Simulation summary

Q: What does PBE+D3(BJ) give for ZrNCl [R-3m] (at 4.5 GPa)?
A: The lowest ω_opt(Γ) (< 0 if imaginary) is 133.9 cm^-1, the directionally averaged lattice thermal conductivity κ_L at 300 K is 14.78 W/m·K, the lattice thermal conductivity κ_⊥ (normal to c) at 300 K is 20.03 W/m·K, the κ_L,c(300 K) is 4.263 W/m·K and the orientation-averaged phonon thermal conductivity at 300 K for isotopically pure material is 15.81 W/m·K.

Q: What does GGA-PBE give for LuCo2Si2 [I4/mmm, tetragonal]?
A: The cell volume per atom is 14.2 Å3/atom.

Q: What does GGA-PBEsol give for Nb2WMo2 (1 1 0) [C2/m, monoclinic] (4.2 Å thick film)?
A: The workfunction is 4.28 eV.

Q: What does PET-OMat-S (machine-learned potential) give for GaAlN2 [P4/mmm, tetragonal] (under 20 GPa)?
A: The cell volume per atom is 8.5 Å3/atom.

Task: estimate the rVV10 result for a two-dimensional crystal of manganese thiophosphate [C2/m, monoclinic] (1 ML) (remark: not the ground state).
Answer: cleaving energy 0.33 J m-2

Task: estimate the DD-r²SCANH with spin-orbit coupling result for SrSbF5 [Pbcm, orthorhombic].
Answer: computed E_gap 8.31 eV

Q: What does r²SCAN give for Ti2MoAl5 [P4/mmm, tetragonal]?
A: The lowest ω_opt(Γ) (< 0 if imaginary) is 136.8 cm^-1.

Task: estimate the r²SCAN+rVV10 result for 1T-zirconium disulphide [P-3m1, trigonal].
Answer: ε_s 30.0
Measurements on it find a static permittivity of 34.5 (in the basal plane, infrared reflectivity).

Task: estimate the GGA-PBEsol result for Ni2Ge3 [P-3m1, trigonal].
Answer: lowest ω_opt(Γ) (< 0 if imaginary) 73.70 cm^-1

Task: estimate the r²SCANh result for CaMgS2 [P2/m, monoclinic].
Answer: ΔH_f -1.98 eV per atom

Q: What does r²SCAN give for Nd2ThC3 [P-3m1]?
A: The cell volume per atom is 19.0 Å3/atom.

Q: What does r²SCAN+rVV10 give for Li4TeI2 [R-3m, rhombohedral]?
A: The net magnetic moment μ is 0.00 μB/atom.

Task: estimate the PET-OMat-S (machine-learned potential) result for KMgSb [P4/nmm, tetragonal] (constrained to the KMgBi lattice).
Answer: bulk modulus 16 GPa

Q: What does r²SCAN+U+rVV10 give for PdWF8 [Cmcm]?
A: The net magnetic moment μ is 0.00 μB/atom.

Task: estimate the AM05 result for B3N2P [I-4m2].
Answer: bulk modulus 275 GPa

Task: estimate the GGA-PBE result for CsBeSbAs [I4/mmm, tetragonal].
Answer: net magnetic moment μ 0.00 μB/atom

Task: estimate the r²SCAN+U result for Mn3F8 [C2/m, monoclinic].
Answer: ΔH_f -2.80 eV per atom

Q: What does r²SCAN give for Pb3ZrO8 [R-3, rhombohedral]?
A: The ΔH_f is -1.58 eV per atom.

Task: estimate the PET-MAD-S 1.6 (machine-learned potential) result for ScP2 [P6/mmm].
Answer: cell volume per atom 16.3 Å3/atom

Q: What does r²SCAN give for 2H-metallic silver (under 3 GPa)?
A: The ρλ perpendicular to the c-axis is 8.062 10⁻¹⁶ Ω m² and the (ρλ)_c is 8.748 10⁻¹⁶ Ω m².

Q: What does HSE06 defect energies in mass action give for gallium-doped 4H-SiC with a doping concentration of 10^19.4 cm⁻³, grown at 1200 °C and anion share 1 (remark: in holes, at the solubility limit)?
A: The log10 of the doping limit in cm⁻³ is 15.84.

Q: What does GGA-PBEsol give for CaAl2C2 [P-3m1]?
A: The lowest ω_opt(Γ) (< 0 if imaginary) is 200.0 cm^-1.

Q: What does r²SCAN+U give for Mg2MnWO6 [Pc, monoclinic]?
A: The cell volume per atom is 10.5 Å3/atom.

Q: What does r²SCAN give for Sc2Ti2B5C [P-3m1]?
A: The net magnetic moment μ is 0.00 μB/atom.

Task: estimate the GGA-PBEsol result for InScN2 [R3m, rhombohedral].
Answer: elastic constant C33 228.1 GPa, elastic constant C44 35.07 GPa, Voigt-Reuss-Hill Poisson ratio ν_VRH 0.353, polycrystalline longitudinal sound velocity 6.212 km/s, transverse sound velocity v_t of the polycrystalline aggregate 2.957 km/s and elastic Debye temperature θ_D 403.0 K

Q: What does r²SCAN+rVV10 give for Na3Al3Sb4 [I-43d, cubic]?
A: The volumetric mass density is 4.21 g cm⁻³, the decomposition energy ΔE_d (compound minus competing phases) is 141 meV/atom and the E_coh is 2.83 eV per atom.

Task: estimate the r²SCAN (on a learned potential's structures, which DFT didn't relax again where its forces were small, with any size correction from that potential's own relaxations) result for Ba6Lu2W3O18 [R-3m, rhombohedral].
Answer: migration energy of interstitial copper 1.38 eV

Q: What does r²SCAN+U give for ZnFeVO4 [Imma]?
A: The current spin polarization along the optimal direction is 0.0 %, the maximal altermagnetic spin-splitting energy is 0.00 eV and the mean altermagnetic spin-splitting energy ⟨ΔE⟩ is 0.000 eV.

Task: estimate the AM05 result for AuCu3-type LaPd3.
Answer: cell volume per atom 17.8 Å3/atom
As measured, it has a volume of 18.98 Å³/atom (diffraction).

Task: estimate the r²SCAN result for NaCu2O2(SO4)2 [C2/m].
Answer: volumetric mass density 3.50 g cm⁻³, decomposition energy ΔE_d (compound minus competing phases) 150 meV/atom and E_coh 3.98 eV per atom

Q: What does r²SCAN give for the (0001) surface of TlNdS2 [R-3m] (another cut) (remark: may be polar)?
A: The surface energy σ is 0.77 J m-2.

Q: What does r²SCAN give for ScNi2Si3 [I4/mmm, tetragonal] (remark: the magnetic order is undecided)?
A: The net magnetic moment μ is 0.06 μB/atom.